crystal & space group & functional & average volume per atom [Å^3/atom] & lab value \\
\hline
rhenium oxytrichloride & C2/m, No. 12 & r2SCAN+rVV10 & 21 & - \\
ZrHf2N & P63/mmc, No. 194 & DFT (r2SCAN) & 17 & - \\
Ni2Ac2O5 & Pbam, No. 55 & r2SCAN+U & 13 & - \\
Cr2KF6 & Cm, No. 8 & PBE+U & 15 & - \\
B2 PdCu & - & MACE-MPA-0 (machine-learned potential) & 14 & volume 13.34 Å³/atom (diffraction) \\
lithium sodium sulfate & I-4, No. 82 & hybrid DFT (HSE06) & 13 & NaLiSO4 (P31c): volume 11.83 Å³/atom (296 K, diffraction) \\
Zn2Co4Gd3Si6 & I4/mmm, No. 139 & DFT (r2SCAN) & 16 & - \\
Y3NiAl3Ge2 & P-62m & DFT (PBE) & 19 & volume 19.31 Å³/atom (diffraction) \\
thallium antimony sulfide & C2/c, No. 15 & DFT (r2SCAN) & 28 & TlSbS2 (P-1): volume 26.66 Å³/atom (diffraction) \\
rock-salt LiBr & Fm-3m & PET-OMAD-S (machine-learned potential) & 20 & volume 20.81 Å³/atom (diffraction) \\
BaSbBr & Pnma, No. 62 & DFT (PBE) & 37 & - \\
Sc2GaF9 & P-3m1 & DFT (r2SCAN) & 15 & - \\
Ba3PtN & Cmcm & DFT (PBEsol) & 28 & - \\
GaZnIrNi & F-43m, No. 216 & DFT (r2SCAN) & 13 & - \\
NbLi2KS4 & I-42m, No. 121 & DFT (r2SCAN) & 24 & - \\
GdFe4Be2Al6 & Immm & DFT (r2SCAN) & 14 & - \\